Simulation summary

r²SCAN gives Sc2Zn15Al2 (space group R-3m) an energy above the ground-state hull of 8 meV atom⁻¹, a cohesive energy per atom of 2.17 eV/atom, a D(EF) of 0.19 per eV per atom, a Sommerfeld parameter γ from the bare DOS at EF of 8.7 mJ/(mol K²) and a ρ of 6.52 g/cm^3.

PBEsol+DMFT gives a (110)-oriented surface of NiAu2Zn (space group P4mm) (4.0 Å film) an electronic specific heat coefficient of 8.100 mJ/(mol K²).

r²SCAN gives ZrNbIn2 (space group P4/mmm) an energy above the ground-state hull of 66 meV atom⁻¹, a cohesive energy per atom of 4.47 eV/atom, a D(EF) of 0.43 per eV per atom, a Sommerfeld parameter γ from the bare DOS at EF of 4.08 mJ/(mol K²) and a ρ of 8.34 g/cm^3.

r²SCAN gives Ta5W3 (space group P4/mmm) an energy above the ground-state hull of 2 meV atom⁻¹, a cohesive energy per atom of 8.04 eV/atom, a D(EF) of 0.86 per eV per atom, a Sommerfeld parameter γ from the bare DOS at EF of 16.24 mJ/(mol K²), a ρ of 17.67 g/cm^3 and a ΔHf (incl. SOC) of -0.081 eV/atom.

r²SCAN predicts that LaIrSn2 (space group Cmcm) has an energy above the ground-state hull of 34 meV atom⁻¹, a cohesive energy per atom of 5.14 eV/atom, a D(EF) of 0.32 per eV per atom, a Sommerfeld parameter γ from the bare DOS at EF of 3.00 mJ/(mol K²), a ρ of 9.92 g/cm^3 and a ΔHf (incl. SOC) of -0.737 eV/atom.

r²SCAN predicts that Cu2FeSiSe4 (space group I-42m) has a constant-volume heat capacity at 50 K of 63.2 J/(mol K), a constant-volume heat capacity at 100 K of 124.0 J/(mol K), a constant-volume heat capacity at 200 K of 171.2 J/(mol K), a constant-volume heat capacity at 298 K of 185.6 J/(mol K), a constant-volume heat capacity at 600 K of 196.0 J/(mol K) and a constant-volume heat capacity at 1000 K of 198.4 J/(mol K).

r²SCAN gives Pd8In2Se (space group P4/mmm) a S_vib(50 K) of 51 J/(mol K), a S_vib(100 K) of 161 J/(mol K), a S_vib(200 K) of 321 J/(mol K), a S_vib(298 K) of 426 J/(mol K), a S_vib(600 K) of 614 J/(mol K) and a S_vib(1000 K) of 752 J/(mol K).

PBEsol+DMFT gives Fe5Al6 (space group Immm) (+0.5% biaxial strain in the (010) plane) an electronic specific heat coefficient of 112.3 mJ/(mol K²).

r²SCAN gives Pt3Sb2S2 (space group I2_13) an energy above the ground-state hull of 158 meV atom⁻¹, a cohesive energy per atom of 4.39 eV/atom, a D(EF) of 0.20 per eV per atom, a Sommerfeld parameter γ from the bare DOS at EF of 3.29 mJ/(mol K²), a ρ of 10.3 g/cm^3 and a ΔHf (incl. SOC) of -0.352 eV/atom.

Measurements on Sn (I41/amd) find a Sommerfeld coefficient of 1.84 mJ/(mol K²) (low-temperature specific heat). Measurements on Sn (grey, Fd-3m) find a formation enthalpy of -2.1 kJ/mol, or -0.0218 eV/atom (relative to white Sn). Measurements on Sn (white tin, I41/amd) find a cohesive energy of 3.13 eV per atom (heat of sublimation) and a density of 7.28 g/cm³ (293 K). r²SCAN predicts that tin (Sn) (space group I4/m) has an energy above the ground-state hull of 183 meV atom⁻¹, a cohesive energy per atom of 3.08 eV/atom, a D(EF) of 0.47 per eV per atom, a Sommerfeld parameter γ from the bare DOS at EF of 1.11 mJ/(mol K²), a ρ of 7.04 g/cm^3 and a ΔHf (incl. SOC) of 0.186 eV/atom.

r²SCAN gives CaCuSb (space group P-6m2) an energy above the ground-state hull of 18 meV atom⁻¹, a cohesive energy per atom of 3.61 eV/atom, a D(EF) of 0.15 per eV per atom, a Sommerfeld parameter γ from the bare DOS at EF of 1.05 mJ/(mol K²), a ρ of 5.30 g/cm^3 and a ΔHf (incl. SOC) of -0.772 eV/atom.

r2SCAN+U gives CaV4O10 (space group Pmm2) a S_vib(50 K) of 18 J/(mol K), a S_vib(100 K) of 66 J/(mol K), a S_vib(200 K) of 176 J/(mol K), a S_vib(298 K) of 273 J/(mol K), a S_vib(600 K) of 489 J/(mol K) and a S_vib(1000 K) of 668 J/(mol K).

Experiment gives BN (P63/mmc) a heat capacity of 19.7 J/(mol K) (298.15 K, evaluated compilation). r2SCAN+rVV10 predicts that BN (space group P-6m2) has a constant-volume heat capacity at 50 K of 1.4 J/(mol K), a constant-volume heat capacity at 100 K of 4.8 J/(mol K), a constant-volume heat capacity at 200 K of 12.2 J/(mol K), a constant-volume heat capacity at 298 K of 19.4 J/(mol K), a constant-volume heat capacity at 600 K of 35.0 J/(mol K) and a constant-volume heat capacity at 1000 K of 43.2 J/(mol K).

r²SCAN predicts that TaIr5Ga4 (space group P4/mmm) has an energy above the ground-state hull of 86 meV atom⁻¹, a cohesive energy per atom of 6.01 eV/atom, a D(EF) of 0.26 per eV per atom, a Sommerfeld parameter γ from the bare DOS at EF of 6.0 mJ/(mol K²), a ρ of 16.61 g/cm^3 and a ΔHf (incl. SOC) of -0.491 eV/atom.

r²SCAN gives Gd2YCuAl3Si2 (space group Amm2) an energy above the ground-state hull of 22 meV atom⁻¹, a cohesive energy per atom of 4.67 eV/atom, a D(EF) of 0.41 per eV per atom, a Sommerfeld parameter γ from the bare DOS at EF of 8.73 mJ/(mol K²) and a ρ of 5.75 g/cm^3.

PBEsol+DMFT gives Zr3Ti3GeSi2 (space group P-62m) an electronic specific heat coefficient of 14.859 mJ/(mol K²).